Computed values

PbCd2Hg2Se5 [P1], neutral Hg vacancy (site 2 of 2), 30-atom cell | HSE | theoretical widest band gap in the vicinity of the Fermi level: 1.222 eV | theoretical ε(lowest unoccupied) − ε(highest occupied): 0.307 eV
Ca3InN3 [Cmcm, no. 63] | r²SCAN | ΔHf: -0.76 eV per atom
ScZrN [P-6m2] | HSE | theoretical energy gap: 0.00 eV
Am2O2Se [P-3m1, no. 164] | r²SCAN | real part of the dielectric constant at a wavelength of 633 nm: 3.3 | dielectric loss factor ε″ at 633 nm wavelength: 0.12
Th3Sb4 [I-43d, no. 220] | r2SCAN+rVV10 and r2SCAN (remark: signs depend on the cell's orientation) | piezoelectric coefficient d14: -6.8 pC/N
hexagonal BeO(10-10) grown on monoclinic CaGa4O7(20-1), coincidence cell 2 | r2SCAN+rVV10 | work of separation per unit area: 1.44 J/m2 | shortest interatomic distance across the interface: 1.63 angstrom | interface dipole: 0.0741 eV
CaLa4Cu6S10 [P-1] | r²SCAN | hole Fröhlich coupling constant: 1.37 | polaronic binding energy of a hole: 44 meV | hole polaron effective mass: 1.1 m_0 | average energy of the polar longitudinal-optic modes: 31 meV
Mn3Co4Ga [I4/mmm] | r²SCAN | L* (CIELAB colour): 77 | CIELAB b* (+ yellow, − blue): -3
Mg2ZnO3 [Ama2, no. 40] | SevenNet-0 (machine-learned potential) | mean atomic volume: 15.0 Å³/atom
NdBi2O4I [P4/mmm, no. 123], I-on-O antisite defect | r2SCAN with HSE06 band edges (remark: 4f levels left out) | trap level Et − Ev (+1/0): 2.04 eV | trap depth Ec − Et (+1/0): 0.00 eV
CsKScInCl6 [R3] | SCAN+rVV10 | ΔHf: -2.14 eV per atom
CrP3O9 [Cc] | r2SCAN+U | θCW: 2.3 K
tetragonal titanium beryllide | revTPSS | isotropic shear modulus: 140 GPa | isotropic modulus of elasticity E: 309 GPa | effective isotropic Poisson ratio: 0.0986 | C11: 364 GPa | C12: -2.9 GPa | C13: 30.7 GPa; vs experiment: shear modulus 128 GPa (D2b), Young's modulus 294.9 GPa (polycrystal, nanoindentation), Poisson's ratio 0.099 (D2b)
Fe13Ga3 [Amm2, no. 38], under an applied pressure of 10 GPa | GGA-PBEsol | theoretical energy gap: 0.00 eV
KV2Br6 [C2/m, no. 12] | r2SCAN+U+rVV10 | mean Bader charge on potassium atoms: 0.86 e | mean Bader charge on vanadium atoms: 1.51 e | mean Bader charge on bromine atoms: -0.65 e
Mg2IrPt [P4/mmm, no. 123] | r²SCAN | R(450 nm): 57 % | R(550 nm): 67 % | R(633 nm): 68 % | R(650 nm): 68 %
Na2SnAs2Se6 [P-3, no. 147] | r2SCAN+rVV10 | effective mass of holes in the a–b plane: 1.1 m_0 | hole mass parallel to the c-axis: 2.1 m_0
LaCuOS [P4/nmm] | HSE | theoretical minimum direct band gap: 2.910 eV; vs experiment: optical gap 3.14 eV (tetragonal, direct)
lanthanum oxycarbonate [C2/c, no. 15], positive charge carriers (holes) | r2SCAN + SOC | S (600 K, doping 1e+18 cm⁻³): 728 uV/K | S (600 K, doping 1e+19 cm⁻³): 530 uV/K | S (600 K, doping 1e+20 cm⁻³): 332 uV/K | S (600 K, doping 1e+21 cm⁻³): 137 uV/K
MgYAgAu [I4/mmm] | SCAN | density of electronic states g(E) within roughly 0.4 eV on either side of the Fermi level: 0.479 states/eV per atom | enthalpy of mixing ΔH_mix from the P4/mmm end members MgYAu2 and MgYAg2: -16.57 meV/atom
Zr(PO4)F [C2/c], Cl on O's site, site 8f at 0.16 0.01 0.41 | r2SCAN with HSE06 band edges | emission bandwidth at 300 K for hole capture by a center of charge -1: 0.88 eV
BaRh6Ge4 [P-6m2, no. 187] | r²SCAN | worst-axis ρ0λ: 25.3 ×10⁻¹⁶ Ω m²
KRb2Ag3Sb2 [R-3m] | PET-MAD-S 1.6 (machine-learned potential) | Debye temperature (elastic): 110.2 K
barium cyanate [R-3c, no. 167], 600 K | r²SCAN | 100 × F_cubic/F_harmonic at classical thermal displacements: 16 | percent 4-phonon contribution to τ⁻¹ of heat-carrying phonons: 30 | percentage of lattice thermal conductivity from wave-like tunnelling: 41